r2SCAN+rVV10 predicts that TaIn₂TlCl₈ (space group P1̄, #2) has an energy above hull of 69 meV/atom, a cohesive energy of 3.56 eV/atom, a density of 4.22 g/cm³ and a formation energy with spin-orbit coupling of -1.330 eV/atom.

hybrid DFT (HSE06) predicts that ordered Sn₀.₁Ge₀.₅Si₀.₄ (space group I4̄, #82) has a net moment of 0.00 μB/atom.

MS0 gives Cu2InGaTe4 (space group I-4) an energy of formation of -0.28 eV/atom.

r2SCAN+U gives TiTaV2O6 (space group P1) (at 600 K) a lattice thermal conductivity within one 100 nm grain (a) of 3.6 W/(m K), a lattice thermal conductivity within one 100 nm grain (b) of 3.8 W/(m K) and a lattice thermal conductivity within one 100 nm grain (c) of 4.0 W/(m K).

DFT (r2SCAN) predicts that Al₂Y₃Ge₄ (space group C2/m, #12) has a mean interband ε2 from 800 to 2500 nm of 19.

DFT-PBEsol gives Ruddlesden–Popper V₂Sr₃O₇ (space group I4/mmm, #139) (at p = 3 GPa) a density of states within about 0.4 eV of the Fermi level of 0.292 states/eV per atom and a largest spin moment on one atom of 0.019 μB.

DFT (r2SCAN) gives Cu₂LuCeO₂Te₂ (space group P4mm, #99) a volume of 19.0 Å³/atom.

DFT (r2SCAN) gives ordered Sr₀.₇₅Ca₀.₂₅O₃ (space group C2, #5) (shear strain of +3.6% between the [010] and [001] directions) a hole mass (harmonic mean over directions) of 2.249 m_e, an energy relative to the unstrained cell of 1.020 meV/atom and a shear stress of 0.656 GPa.

HSE06 + SOC predicts that holes in the valence band of MgZn₂As₂O₈ (space group P2₁/c, #14) has a Seebeck coefficient at 300 K (doping 1e+18 per cm³) of 758 μV/K, a Seebeck coefficient at 300 K (doping 1e+19 per cm³) of 560 μV/K, a Seebeck coefficient at 300 K (doping 1e+20 per cm³) of 362 μV/K and a Seebeck coefficient at 300 K (doping 1e+21 per cm³) of 169 μV/K.

r2SCAN with HSE06 band edges gives a Mo interstitial defect in α-Al₂O₃ a transition level below conduction band (0/-2) of 0.58 eV.

DFT (r2SCAN) gives Rb(O2)2 (space group Cmce) a magnetisation of 0.37 T and a spin polarisation at Fermi level of -100 %.

DFT (r2SCAN) gives HfTi2N (space group Cmmm) (remark: metallic, and in good metals electrons carry most of the heat) an electronic thermal conductivity by Wiedemann Franz at 300 K of 35 W/(m K), a bulk over shear modulus of 1.54, a longitudinal sound speed of 6.03 km/s, a transverse sound speed of 3.55 km/s, a mean sound speed of 3.94 km/s, a Debye temperature of 477 K and a minimum lattice thermal conductivity of 1.2 W/(m K).

r2SCAN + SOC predicts that Ni₃Cs₂S₄ (space group P6₃/mmc, #194) (remark: The undoped crystal's own electrons and holes change the coefficient by 10 μV/K or more up to 10¹⁹ per cm³ at 900 K, and the second set's often at heavier doping and lower temperature too. Those values, of which some even have their sign reversed, hang on the gap, and on giving electrons and holes the same relaxation time. r2SCAN usually makes a gap too narrow) has a undoped conductivity over relaxation time (a, 600 K) of 0.00063 ×10¹⁸ per Ω m s and a undoped conductivity over relaxation time (a, 900 K) of 0.034 ×10¹⁸ per Ω m s.

r2SCAN+rVV10 with HSE06 band edges predicts that a Cl vacancy in AcCl₃ (space group P6₃/m, #176) has a transition level above valence band (+1/0) of 4.75 eV, a transition level below conduction band (+1/0) of 1.62 eV, a transition level above valence band (0/-1) of 5.79 eV and a transition level below conduction band (0/-1) of 0.58 eV.

r2SCAN+rVV10 predicts that KFeSe2 (space group C2/c) has an elastic constant (C11) of 31.9 GPa, an elastic constant (C12) of 14.8 GPa, an elastic constant (C13) of 14.6 GPa, an elastic constant (C22) of 34.9 GPa, an elastic constant (C23) of 8.3 GPa and an elastic constant (C33) of 62.6 GPa.

r2SCAN+D3(BJ)-ATM predicts that AgBF₄ (space group Cmcm, #63) has a mean electron mass of 0.63 m_e.

DFT (r2SCAN) predicts that Nb₃MgBi₆O₁₈ (space group P1, #1) has a net moment of 0.04 μB/atom.

r2SCAN+rVV10 and r2SCAN gives Ag₂Y₂Te₃Se (space group Cm, #8) a strongest infrared line of 141 cm-1, a strongest infrared line's intensity of 464 km/mol, a total infrared intensity of 2135 km/mol and a highest polar longitudinal frequency of 214 cm-1.

r2SCAN+rVV10 predicts that YLa₄P₅ (space group I4/m, #87) has a mean Bader basin volume (La) of 22.0 Å³, a mean Bader basin volume (Y) of 16.2 Å³ and a mean Bader basin volume (P) of 32.6 Å³.

DFT-PBEsol gives ordered Sc₀.₇₅In₀.₂₅N (space group Pmmm, #47) (-1.2% (010) biaxial strain) a lowest optical phonon at the zone centre (negative if imaginary) of 136.8 cm⁻¹.

r2SCAN+rVV10 gives the corundum-type gallium oxide (112̄0)/iridium (001) interface (remark: this method failed a lab check: a work of adhesion's change between two substrates) a work of separation of 1.98 J/m², a work of adhesion (at most twice the metal's surface energy) of 1.98 J/m² and a contact angle of 116 degrees.

WC predicts that LiCu3TiTe4 (space group P-43m) has a volume of 24.2 Å³/atom.

r2SCAN+rVV10 predicts that Al₂Mg₂Te₅ (space group P3̄m1, #164) has a shear modulus of 17.8 GPa, a Young's modulus of 45.0 GPa, a Poisson ratio of 0.26, a density of 4.58 g/cm³, a hydrostatic bulk modulus of 30.3 GPa and a universal anisotropy index of 0.74.

HISS gives Ti8Ta8C15N (space group Fmm2) a density of states within about 0.4 eV of the Fermi level of 0.210 states/eV per atom.

DFT (r2SCAN) predicts that the (10-1) surface of InAl3N4 (space group Cm) (ending in N over 2 Al, N and InAlN2 and, on the other side, ending in InAlN2 over N) has a mean surface energy of 1.89 J/m², a filled surface states above valence top of 0.89 eV, an empty surface states below conduction bottom of 1.13 eV and a mean tensile surface stress averaged over directions of -0.9 N/m.

hybrid DFT (HSE06) predicts that GaS (space group P2/m, #10) (temperature: 300) has a lattice thermal conductivity in its best direction at 300 K by the Boltzmann equation in HSE06 of 17.36 W/(m K), a mean lattice thermal conductivity with one isotope of each element at 300 K by the Boltzmann equation in HSE06 of 10.56 W/(m K), a share of the heat-carrying phonons' scattering that is by four-phonon collisions at 300 K by the Boltzmann equation in HSE06 of 7.2 %, a free path beyond which half of the heat is carried at 300 K by the Boltzmann equation in HSE06 of 102.0 nm, a lattice thermal conductivity along a at 300 K by the Boltzmann equation in HSE06 of 8.42 W/(m K) and a lattice thermal conductivity along b at 300 K by the Boltzmann equation in HSE06 of 17.36 W/(m K). As measured, GaS (P63/mmc) has a thermal conductivity of 10 W/(m K) (single crystal, in the basal plane, 295 K, steady-state heat flow).

DFT (r2SCAN) predicts that Co3Ni4Pt2 (space group C2/m) has a resistivity times mean free path along worst axis of 10.2 ×10⁻¹⁶ Ω m² and a spin polarisation of current of 58 %.

DFT (r2SCAN) gives AlCd₂CuTe₄ (space group I4̄2m, #121) an elastic constant C13 of 39.36 GPa, an elastic constant C33 of 64.43 GPa, an elastic constant C44 of 25.22 GPa, a Poisson's ratio (Hill average) of 0.323, a longitudinal speed of sound in a polycrystal of 3.616 km/s and a transverse speed of sound in a polycrystal of 1.849 km/s.

r2SCAN + SOC predicts that electrons in Hg4Te2SeS (space group I-42m) (remark: The undoped crystal's own electrons and holes change the coefficient by 10 μV/K or more up to 10¹⁸ per cm³ at 300 K, up to 10¹⁹ at 600 K and up to 10¹⁹ at 900 K, and the second set's often at heavier doping and lower temperature too. Those values hang on the gap, and on giving electrons and holes the same relaxation time. r2SCAN usually makes a gap too narrow. HSE06 gives these bands no gap) has a Seebeck coefficient at 900 K (doping 1e+18 per cm³) of -42 μV/K, a Seebeck coefficient at 900 K (doping 1e+19 per cm³) of -64 μV/K and a Seebeck coefficient at 900 K (doping 1e+20 per cm³) of -82 μV/K.

DFT (r2SCAN) predicts that ZnSrF₄ (space group I4/mcm, #140) has an electron density of states mass of 0.58 m_e, an effective density of conduction states at 300 K of 1.1e+19 per cm³, a distance to the next conduction band of 2.61 eV, a hole mass of 4.4 m_e, a hole density of states mass of 12 m_e and an effective density of valence states at 300 K of 9.9e+20 per cm³.

hybrid DFT (HSE06) gives PaCu₂RbS₄ (space group C2/m, #12) a net moment of 0.00 μB/atom.

r2SCAN+rVV10 with HSE06 band edges gives Li replacing Cd in CdMg₂Se₃ (space group Cc, #9) (under the most favorable growth conditions for the defect) (remark: further charges may be stable) a formation energy with Fermi level in mid gap of 0.41 eV.